## LiAu3TiTe4 (P-43m)
r²SCAN+rVV10 results
cell volume per atom: 27.8 Å³ per atom

## PbCdSe2 (P6_3mc), -4.5% [11-20] uniaxial strain
PET-OMAD-S (machine-learned potential) results
cell volume per atom: 29.0 Å³ per atom

## LiInTe2 (P-3m1)
r²SCAN results
cell volume per atom: 27.4 Å³ per atom

## CsAcGeO4 (P21/m)
r²SCAN results
cell volume per atom: 20.6 Å³ per atom

## CrGe2F6 (C2/c)
r²SCAN+U+rVV10 results
cell volume per atom: 16.4 Å³ per atom

## PtS2 (Fd-3m)
HSE06 results
cell volume per atom: 20.7 Å³ per atom
expt.: PtS2 (P-3m1): volume = 18.26 Å³/atom (diffraction)

## Ca2MnO4 (I4/mmm)
PBEsol results
remark: not the ground state
cell volume per atom: 11.4 Å³ per atom

## ordered CsI0.5Br1.5 (Cm)
HSE06 results
cell volume per atom: 51.7 Å³ per atom

## SrAl2O(BO3)2 (P2_1/m)
r²SCAN results
cell volume per atom: 12.0 Å³ per atom
expt.: SrAl2O(BO3)2 (R32): volume = 13.84 Å³/atom (diffraction)

## LaGaO3 (P6_3/mmc)
r²SCAN results
cell volume per atom: 14.2 Å³ per atom
expt.: LaGaO3 (Pnma): volume = 11.78 Å³/atom (diffraction)

## fluorite-type CoSi2 (Fm-3m), +1% biaxial strain in the (001) plane
LDA results
cell volume per atom: 12.4 Å³ per atom
expt.: unstrained CoSi2 (Fm-3m): volume = 12.87 Å³/atom (diffraction)

## BiCuF6 (R-3)
r²SCAN+U results
cell volume per atom: 14.2 Å³ per atom

## C8H20N10Ni (P21/c)
r²SCAN+rVV10 results
cell volume per atom: 7.9 Å³ per atom

## W3Te4 (P6_3/m)
PBEsol results
cell volume per atom: 23.3 Å³ per atom

## AgCuHgSiSe4 (I-4)
r²SCAN results
cell volume per atom: 24.1 Å³ per atom

## Mo4V2C3 (P31m)
HISS results
cell volume per atom: 11.5 Å³ per atom

## KCuCl2 (I-42d), +0.75% equibiaxial strain in (001)
MS1 results
cell volume per atom: 24.8 Å³ per atom

## BaCdSnO4 (Pmc2_1)
r²SCAN results
cell volume per atom: 15.4 Å³ per atom

## CaScB12 (P4/mmm)
r²SCAN results
cell volume per atom: 9.8 Å³ per atom

## Zr2TiNi2Pd2As4 (Pm)
r²SCAN results
cell volume per atom: 16.6 Å³ per atom

## Sc2MnFeSi2C (Cm)
r²SCAN results
cell volume per atom: 14.1 Å³ per atom

## Cr3MnSn2 (P4mm)
PET-OMat-S (machine-learned potential) results
cell volume per atom: 14.5 Å³ per atom

## FeCo2Al3 (P4/mmm)
EAM (force field) results
cell volume per atom: 13.1 Å³ per atom

## ordered InSe0.5S0.5 (P4/nmm), superlattice with a 4 + 4 repeat
SG4 results
cell volume per atom: 23.1 Å³ per atom

## half-Heusler LaPtBi (F-43m)
r²SCAN+rVV10 results
cell volume per atom: 27.4 Å³ per atom

## Ba2CaO2I2 (I4/mmm)
HSEsol results
cell volume per atom: 26.5 Å³ per atom

## half-Heusler ZrCoSb
revPBE results
cell volume per atom: 19.2 Å³ per atom

## TiNb2V2N5 (P3m1)
PET-OMAD-S (machine-learned potential) results
cell volume per atom: 9.5 Å³ per atom

## CuSi2BAs4 (I-4)
r²SCAN results
cell volume per atom: 18.6 Å³ per atom

## LaNiZnAl (R3m)
LDA results
cell volume per atom: 18.8 Å³ per atom

## Na2AuCoO4 (Pm), -2% biaxial strain in the (100) plane
PBEsol results
cell volume per atom: 13.5 Å³ per atom

## Sr2NiPtO6 (Cm)
r²SCAN+U results
cell volume per atom: 12.2 Å³ per atom